DFT results

crystal  symmetry  system  theory  remark  result  lab value
Na2CoGeO4  Pc, No. 7  (011) surface plane, top layer half a plane of Na, then Na and O, from the bulk band edges  r2SCAN+U  -  surface electron affinity χ 1.76 eV  -
MgCdTeSe  Cc, No. 9  -  r2SCAN+rVV10  -  specific heat at constant volume at 298 K 0.276 kJ/(kg K)  -
HfVN2  Pmmn  -  DFT-r2SCAN  not the ground state; doubtful  enthalpy of formation -1.56 eV atom⁻¹  -
TiNi12Zn3  Im-3m  (111) surface  DFT-r2SCAN  -  non-dissociative N2 adsorption energy with the r2SCAN functional -0.85 eV  -
Fr2KPuBr6  Fm-3m  -  r2SCAN+rVV10  -  saturation magnetic polarisation Js 0.14 T  -
PtCo  R-3m, No. 166  in the PtRu lattice  LDA+SOC  -  density of electronic states g(E) within roughly 0.2 eV on either side of the Fermi level 1.256 states/eV per atom; largest local spin magnetic moment μ_spin 1.849 μ_B; largest magnitude of the atomic orbital moment μL 0.107 μ_B  unstrained PtCo (P4/mmm): ordered moment 1.7 μB (powder, for Co, neutron diffraction)
Ti4NbC3N2  Immm  -  DFT-r2SCAN  -  net spin moment 0.00 Bohr magnetons per atom  -
Na2CrPuSe4  P2/m, No. 10  -  DFT-r2SCAN  -  magnetic moment on the chromium atom 3.18 μ_B; magnetic moment on the plutonium atom 4.74 μ_B  -
HP2-silicon disulfide  -  hole carriers  HSE06 with spin–orbit coupling  -  900 K Seebeck coefficient when doped to 1e+18 carriers per cubic centimeter 803 μV K⁻¹; 900 K Seebeck coefficient when doped to 1e+19 carriers per cubic centimeter 604 μV K⁻¹; 900 K Seebeck coefficient when doped to 1e+20 carriers per cubic centimeter 406 μV K⁻¹; 900 K Seebeck coefficient when doped to 1e+21 carriers per cubic centimeter 212 μV K⁻¹  -
ZnMoO4·H2O  C2/c, No. 15  -  DFT-r2SCAN  -  ΔE(VB1–VB2) 0.11 eV  -
Ti3Zn2O  P4132  -  DFT-r2SCAN  the magnetic order is undecided  largest atomic magnetic moment 0.32 μ_B; saturation magnetic polarisation Js 0.23 T; magnitude of the spin polarisation P at the Fermi energy 35 %; min(E_non-FM) − EFM 1 meV per magnetic atom  -
amorphous As35Ge30Se35  -  -  DFT-r2SCAN  a learned potential made the glass  static relative permittivity 15.269  -